RbInVCl6 (P-31c) | r2SCAN+U+rVV10 | theoretical smallest direct gap: 2.21 eV
mawsonite Cu6Fe2SnS8, +1.5% biaxial strain in the (001) plane | r2SCAN (remark: not the ground state) | cell volume per atom: 18.2 Å³ per atom [experiment: unstrained Cu6Fe2SnS8 (P-4m2): volume = 18.22 Å³/atom (diffraction)]
ScPt2Cu (I4/mmm) | PBEsol | lowest optical-branch frequency at the BZ center (negative for an imaginary mode): 110.3 cm^-1
PbHfO3/KTaO3 interface grown on BiSc0.25In0.75O3(001) | a dielectric-dependent hybrid + SOC (remark: this method failed a lab check: barrier for electrons) | Ec(KTaO3) - Ec(PbHfO3): -0.699 eV